DFT results

RbK3Pt2Te4 (rubidium potassium platinum telluride) (space group Cm, no. 8); r2SCAN+rVV10; magnetic moment 0.00 μ_B/atom
Zn2Si2As3P (space group Fmm2, no. 42), temperature: 300, doping: 18; a constant relaxation time in r2SCAN with spin-orbit coupling; thermopower at 300 K for electron doping of 10¹⁸ cm⁻³ within the constant scattering time approximation -338 μV/K; thermopower at 300 K for hole doping of 10¹⁸ cm⁻³ within the constant scattering time approximation 413 μV/K
KAlW2O8 (potassium aluminum tungsten oxide) (space group P-3m1, no. 164); r²SCAN; ρ 4.96 g/cc; energy relative to competing phases 11 meV/atom; atomisation energy per atom 6.15 eV per atom
Rb2MnCl6 (rubidium manganese chloride) (space group Fm-3m, no. 225); r2SCAN+U; enthalpy of formation -1.65 eV per atom
antifluorite Na2Se (space group Fm-3m); LDA; elastic stiffness coefficient c44 16.80 GPa; Poisson's ratio (Voigt–Reuss–Hill average) 0.258; longitudinal wave speed cL in a polycrystal 4.251 km s⁻¹; shear sound speed (polycrystalline) 2.427 km s⁻¹; Debye temperature derived from elastic moduli 276.3 K
Ac4SbTe7 (space group P-4m2, no. 115); r2SCAN+rVV10; ρ 7.78 g/cc; energy relative to competing phases 7 meV/atom; atomisation energy per atom 4.61 eV per atom; density of states at the Fermi level 0.15 per eV per atom
WMoS4 (tungsten molybdenum sulfide) (space group P-6m2, no. 187); r2SCAN+D4; electron density-of-states effective mass 2.15 m_0; closest approach in energy of the next band to the lowest conduction band in the vicinity of the CBM 0.37 eV; electron effective mass in the lightest direction 0.48 m_0; largest principal value of the conduction-band effective mass tensor 21.97 m_0; energy separation to the next conduction band at the CBM 0.37 eV; hole DOS mass 0.73 m_0
Pd5SnP (palladium tin phosphide) (space group P4/mmm, no. 123); r²SCAN; volume 15.6 Å^3/atom
TiAlN2 (titanium aluminum nitride) (space group P-4m2, no. 115); GGA-PBE (remark: without LO-TO splitting); maximum zone-center phonon frequency (no LO-TO splitting) 644 cm-1
Sb2Te3 (space group C2/c, no. 15); r2SCAN+D4; volume 31.6 Å^3/atom; vs experiment: Sb2Te3 (R-3m): volume = 31.97 Å³/atom (302 K, diffraction)
W3Cu intermetallic (space group Pm-3m, no. 221); LDA; volume 14.3 Å^3/atom
NaSbTeSe (space group Pm, no. 6); r2SCAN+rVV10; ρ 4.91 g/cc; energy relative to competing phases 5 meV/atom; atomisation energy per atom 2.92 eV per atom